Calculated properties

Q: What does r2SCAN+rVV10 shifted to the HSE06 gap give for C8H5F [P21]?
A: The real part of the refractive index at 589 nm with the electric field 13° off the a axis is 1.60, the refractive index for 589 nm light polarised parallel to the b-axis is 1.94 and the n at 589 nm along the indicatrix axis 21° from the crystallographic c axis is 2.04.

Task: estimate the r2SCAN result for Rh₅CuGa₄ [P4/mmm].
Answer: optical reflectivity R at 450 nm 50 %, optical reflectivity R at 550 nm 49 %, optical reflectivity R at 633 nm 52 % and optical reflectivity R at 650 nm 52 %

Q: What does r2SCAN give for YSiBO5 [P31]?
A: The formation energy per atom is -3.23 eV atom⁻¹.

Task: estimate the r2SCAN result for TiPdSi [Pnma].
Answer: elastic shear modulus 94.3 GPa, Young's modulus E 241 GPa, lateral contraction ratio ν 0.28, ρ 6.87 g/cc, B 179 GPa and universal anisotropic index 0.27

Task: estimate the r2SCAN result for SrAu₂Sn [P6₃/mmc].
Answer: DOS at E_F with SOC 0.44 per eV per atom

Q: What does r2SCAN+U give for Li₄SrCu₃F₁₂ [Im-3]?
A: The hull distance is 0.0 meV atom⁻¹ and the ρ is 4.37 g/cc.

Q: What does r2SCAN with spin–orbit coupling give for electrons in CaAuScSe3 [P21/m] (remark: The undoped crystal's own electrons and holes change the coefficient by 10 μV/K or more up to 10²⁰ per cm³ at 300 K, up to 10²⁰ at 600 K and up to 10²⁰ at 900 K, and the second set's often at heavier doping and lower temperature too. Those values, of which some even have their sign reversed, hang on the gap, and on giving electrons and holes the same relaxation time. r2SCAN usually makes a gap too narrow. HSE06 gives these bands a gap of 0.18 eV)?
A: The Seebeck coefficient S at T = 900 K and doping concentration 1e+18 cm⁻³ is 3 μV K⁻¹, the Seebeck coefficient S at T = 900 K and doping concentration 1e+19 cm⁻³ is -3 μV K⁻¹, the Seebeck coefficient S at T = 900 K and doping concentration 1e+20 cm⁻³ is -54 μV K⁻¹ and the Seebeck coefficient S at T = 900 K and doping concentration 1e+21 cm⁻³ is -42 μV K⁻¹.

Task: estimate the r2SCAN+rVV10 shifted to the HSE06 gap result for RbK3Pa2Se6 [C2/m].
Answer: theoretical energy difference ΔE (absorption onset minus band gap) 0.07 eV, lowest photon energy with direct absorption coefficient α_dir ≥ 10 μm⁻¹ 4.30 eV, α_direct at λ = 589 nm 0.00 per μm and theoretical maximum power conversion efficiency of a 0.5 μm thick solar cell from direct absorption 13.1 %

Task: estimate the r2SCAN result for RbNaScF₅ [C2/c].
Answer: electron DOS effective mass 2.7 m0, conduction-band effective DOS at 300 K 1.1e+20 cm^-3, energy separation between the two lowest conduction bands 0.02 eV, valence-band hole effective mass 21 m0, valence band DOS mass 22 m0 and valence-band effective DOS at 300 K 2.6e+21 cm^-3

Task: estimate the r2SCAN+rVV10 result for C8H10BrNO [P-1].
Answer: theoretical smallest direct band-gap energy E_g,dir 2.87 eV

Task: estimate the r2SCAN result for Nb3Au [Pm-3n].
Answer: B 191 GPa

Q: What does a dielectric-dependent hybrid with spin–orbit coupling give for the junction between Sr₀.₅Pb₀.₅Sn₀.₅Ti₀.₅O₃ and KTaₓNb₁₋ₓO₃ (x = 0.75) (substrate: BaTiO₃(001))?
A: The valence-band offset (Sr₀.₅Pb₀.₅Sn₀.₅Ti₀.₅O₃ minus KTa₀.₇₅Nb₀.₂₅O₃) is 0.706 eV, the theoretical E_g(Sr₀.₅Pb₀.₅Sn₀.₅Ti₀.₅O₃) is 3.816 eV and the theoretical E_g(KTa₀.₇₅Nb₀.₂₅O₃) is 3.445 eV.

Q: What does r2SCAN give for a random substitutional alloy of Zr₁.₂₅La₃.₇₅Si₄ [P4₁2₁2]?
A: The formation energy per atom is -0.70 eV atom⁻¹.

Q: What does r2SCAN with HSE06 band edges give for the Fe interstitial (Feᵢ) in C-type Sc₂O₃ (remark: further charges may be stable)?
A: The 300 K emission peak width (FWHM) for capture of a CBM electron by the +3 charge state is 0.59 eV.

Task: estimate the HSE06 with spin–orbit coupling result for electrons in Cu2HgSnS4 [Pmn21].
Answer: Seebeck coefficient S at T = 600 K and doping concentration 1e+18 cm⁻³ -316 μV K⁻¹, Seebeck coefficient S at T = 600 K and doping concentration 1e+19 cm⁻³ -144 μV K⁻¹ and Seebeck coefficient S at T = 600 K and doping concentration 1e+20 cm⁻³ -48 μV K⁻¹

Task: estimate the r2SCAN result for Fr₂C₂O₄·H₂O [C2/c].
Answer: Fr-site V_zz -14.1 ×10²¹ V/m², EFG asymmetry parameter η at the Fr site 0.61, H-site V_zz 3.52 ×10²¹ V/m², EFG asymmetry parameter η at the H site 0.11, absolute value of the nuclear quadrupole coupling constant of hydrogen 0.243 MHz and highest ν_NQR(H) 0.189 MHz

Q: What does r2SCAN give for Mn₂Pd₂Au₅ [Cc]?
A: The average Bader volume per Mn atom is 11.1 Å³, the average Bader volume per Pd atom is 16.2 Å³ and the average Bader volume per Au atom is 18.5 Å³.

Task: estimate the HSE06 result for Cu3AsS4 [I-42m].
Answer: theoretical E_gap 0.71 eV
As measured, Cu3AsS4 (I-42m) has a band gap of 1.2 eV.

Task: estimate the r2SCAN result for Pt2FeAl [Pmmn].
Answer: average Pt Bader charge -1.45 e, average Fe Bader charge 0.81 e and average Al Bader charge 2.10 e

Q: What does r2SCAN give for Ca₄Pt₇Ge₆ [Im-3m]?
A: The volume is 17.9 Å3/atom.

Q: What does r2SCAN give for Ta₃WSi₃ [R3m]?
A: The density of electronic states g(E) within roughly 0.2 eV on either side of the Fermi level is 0.500 states/eV per atom.

Q: What does HSE06 give for BaCaIrAgN [Imma] (-1% biaxial strain in the (001) plane)?
A: The volume is 22.3 Å3/atom.

Q: What does r2SCAN give for Ti₅VRu₆ [Immm]?
A: The ω_p is 4.06 eV, the root mean square (RMS) electron velocity on the Fermi surface is 5.33 ×10⁵ m/s, the ρλ is 16.7 ×10⁻¹⁶ Ω m², the ω_p,min is 3.86 eV, the largest principal value of ω_p is 4.27 eV and the resistivity scaling figure of merit ρλ for the best axis is 14.7 ×10⁻¹⁶ Ω m².

Task: estimate the r2SCAN+rVV10 result for monoclinic Ga₂Se₃ (010) on top of cubic BP (110).
Answer: work of separation per unit area 0.85 J/m^2, shortest film–substrate distance 2.05 angstrom and dipole-induced potential shift at the interface -1.05 eV